Ga5 Rh4 Ru1 (space group P4/mmm); r2SCAN; Ru-4d N(EF) per eV per Ru atom 0.51; Rh-4d N(EF) per eV per Rh atom 0.27; Ga-4s N(EF) per eV per Ga atom 0.042; Ga-4p N(EF) per eV per Ga atom 0.081
Ag1 Pb1 Tb1 (space group P6₃mc), conduction electrons; r²SCAN+SOC (remark: The undoped crystal's own electrons and holes change the coefficient by 10 μV/K or more up to 10²¹ per cm³ at 300 K, up to 10²¹ at 600 K and up to 10²¹ at 900 K, and the second set's often at heavier doping and lower temperature too. Those values hang on the overlap, and on giving electrons and holes the same relaxation time. r2SCAN can close a real gap. In the DFT code and without spin-orbit coupling, HSE06 gives these bands no gap); maximum PF/τ at 300 K 2.1 ×10¹⁰ W/(m K² s); maximum PF/τ at 600 K 8.2 ×10¹⁰ W/(m K² s); maximum PF/τ at 900 K 15 ×10¹⁰ W/(m K² s)
beta-elemental tin (space group I4₁/amd); HSE06; calculated bandgap 0.00 eV; vs experiment: band gap 0 eV (a metal, no gap)
Ba6 Te5 (space group C2/m); r²SCAN+rVV10; total ms (with SOC) 0.80 μB per formula unit
zinc metaborate (space group C2/c); HSE06; calculated bandgap 6.54 eV
C1 Ho1 Rh3 (space group Pm3̄m); r2SCAN; σ_abs/V for a small spherical nanoparticle in water at λ = 400–700 nm 11 μm²/μm³; σ_abs/V for a small spherical nanoparticle in water at λ = 700–1350 nm 3.6 μm²/μm³
Al4 Bi2 O9 (space group Pbam); HSE06; volume 11.9 A^3/atom; vs experiment: volume 11.87 Å³/atom (diffraction)
Al₁₄B₁₂W₆₈Zr₆ metallic glass; r2SCAN (remark: a learned potential made the glass); density ρ 14.7 g cm⁻³
NaP, (001) film, about 10 Å thick, with Li for the outermost Na; PBEsol; electron affinity χ 2.28 eV
CaIn5O8 (space group F-43m), (110) surface, ending in half a plane of O over half a plane of In, half a plane of O and CaIn3O4; r2SCAN; mean of the two principal surface stresses (tension positive) 1.1 N/m
hcp elemental cadmium; rev-vdW-DF2; shear modulus of a randomly oriented polycrystal 16.4 GPa; polycrystalline elastic modulus E 44.1 GPa; aggregate Poisson's ratio 0.347; C11 93.0 GPa; C12 50.9 GPa; C13 33.7 GPa; vs experiment: shear modulus 25 GPa (hcp, 300 K, approximate), Young's modulus 62.27 GPa (298 K), Poisson's ratio 0.3 (isotropic), C11 115.8 GPa (hcp, single crystal), C12 40.4 GPa (hcp, single crystal, 298 K), C13 40.6 GPa (hcp, single crystal)
Au1 Cu2 Se4 Si1 (space group I4̄2m); r2SCAN; σ_abs/V for a small spherical nanoparticle in water at λ = 400–700 nm 6.1 μm²/μm³; σ_abs/V for a small spherical nanoparticle in water at λ = 700–1350 nm 13 μm²/μm³
La3 N2 Sb1 (space group Pmmn); HSE06; calculated bandgap 0.18 eV
zircon-type calcium chromate(VI), (110) surface plane, top layer 2 O, then CaCr, from the bulk band edges; r2SCAN; surface ionisation energy 7.97 eV
Mn4AlSiC2 (space group P-6m2); r2SCAN (remark: metallic, and in good metals electrons carry most of the heat); K/G 1.94; longitudinal wave speed cL 7.36 km/s; sound velocity vT (shear mode) 4.07 km/s; Debye velocity 4.53 km/s; Debye temperature 610 K; κph,min 1.8 W/(m·K)
Ba1 Bi1 Se3 (space group P2₁2₁2₁); r²SCAN+rVV10 shifted to the HSE06 gap; calculated energy difference ΔE (absorption onset minus band gap) 0.43 eV; lowest photon energy with direct absorption coefficient α_dir ≥ 10 μm⁻¹ 1.82 eV; α at 589 nm (direct transitions only) 27 per μm; ideal solar conversion efficiency of a 0.5 micron thick PV cell without phonon-assisted absorption 21.0 %
La3RhPdPtSn3 (space group P-6); r2SCAN; volume 23.7 A^3/atom
BaIr2In3 (space group Cmcm), (100) surface; r²SCAN+rVV10; surface formation energy 0.96 J m⁻²
C6H10CdCl4N2 (space group P21/c), holes; HSE06+SOC; Seebeck coefficient at 900 K and a carrier concentration of 1e+18 cm⁻³ 716 μV/K; Seebeck coefficient at 900 K and a carrier concentration of 1e+19 cm⁻³ 518 μV/K; Seebeck coefficient at 900 K and a carrier concentration of 1e+20 cm⁻³ 322 μV/K; Seebeck coefficient at 900 K and a carrier concentration of 1e+21 cm⁻³ 141 μV/K
Cs2P2SO5 (space group Imm2); r2SCAN; minimum optical phonon frequency ω_min at the Γ point (imaginary modes negative) -37.15 cm-1; mean electronic dielectric constant ε∞ 2.316; n∞ (orientational average) 1.522
silicon(IV) oxide (space group C2/m); r2SCAN (remark: has imaginary modes); ε∞ 1.87; ionic dielectric constant 1.29; refractive index 1.37; birefringence magnitude 0.019; optical reflectivity at photon energies below Eg 0.024; αel 3.03 Å³ per formula unit; vs experiment: SiO2 (amorphous): electronic permittivity 2.25; SiO2 (quartz (amethyst), P3121): size of the birefringence 0.009 (single crystal); SiO2 (quartz, P3121): refractive index 1.5 (mean value)
Hg3ZnS4 (space group Pmn21); strained cells' levels (r²SCAN, without spin-orbit coupling); hole deformation potential 2.9 eV
Cu1 Sb1 Sn1 (110) surface (space group F4̄3m), 6.9 Å film; PET-MAD-S 1.6 (machine-learned potential); surface formation energy 0.44 J m⁻²
V2OF7 (space group Cm); r²SCAN+U+rVV10; density ρ 2.95 g cm⁻³
β-gallium sesquioxide (space group C2/m), Zn on the Ga site neighboring N on the O site; PBE0 (remark: the host may rearrange around N_O–Zn_Ga(+4)); E(4+/3+) - E_VBM 0.99 eV
Ge1 Rh1 Zn1 (space group P4/nmm); r2SCAN; Vzz at the Ge nucleus -2.85 ×10²¹ V/m²; η of the EFG at Ge 0.00; magnitude of the Ge quadrupole coupling constant 13.5 MHz; highest pure quadrupole resonance frequency of germanium 2.25 MHz
Zn0.1875Cd0.8125S0.625Se0.375/Hg0.3125Zn0.6875S0.6875Se0.3125 on GaAs(110); HSE06+SOC; Ec(Hg₀.₃₁₂₅Zn₀.₆₈₇₅S₀.₆₈₇₅Se₀.₃₁₂₅) - Ec(Zn₀.₁₈₇₅Cd₀.₈₁₂₅S₀.₆₂₅Se₀.₃₇₅) -0.0674 eV; Ev(Zn₀.₁₈₇₅Cd₀.₈₁₂₅S₀.₆₂₅Se₀.₃₇₅) - Ev(Hg₀.₃₁₂₅Zn₀.₆₈₇₅S₀.₆₈₇₅Se₀.₃₁₂₅) 0.00187 eV; calculated Eg(Zn₀.₁₈₇₅Cd₀.₈₁₂₅S₀.₆₂₅Se₀.₃₇₅) 1.83 eV; calculated Eg(Hg₀.₃₁₂₅Zn₀.₆₈₇₅S₀.₆₈₇₅Se₀.₃₁₂₅) 1.77 eV
Cu1 Pd3 Sn2 (space group P4/mmm); MACE-MPA-0 (machine-learned potential) (remark: without LO-TO splitting); highest optical phonon frequency at Γ 160 cm-1
B3 H2 Na3 O7 (space group Pnma), at 300 K; r2SCAN; volumetric heat capacity at constant volume 2.38 MJ/(m³ K)
Ge7 Sn5 (space group P3), Ga on the Sn site (next to 1 Ge and 3 Sn), 1 in 15; r2SCAN; a 7.336 angstrom; lattice constant c 7.048 angstrom; mean distance between the dopant and its 4 nearest neighbours 2.575 angstrom; volume change per atom -1.395 %
ordered Mg₀.₅Zn₀.₅Ga₂O₄ (space group C2/m), neutral vacancy on the Ga sublattice (6-fold site), 28-atom cell, from the pure elements; PBEsol; defect formation enthalpy ΔHf 8.85 eV
LiMgTi4V2N8 (space group C222); r2SCAN; density ρ 4.95 g cm⁻³; energy relative to the most stable decomposition products 34 meV/atom; crystal binding energy relative to isolated atoms 5.92 eV atom⁻¹; DOS at the Fermi level 0.27 per eV per atom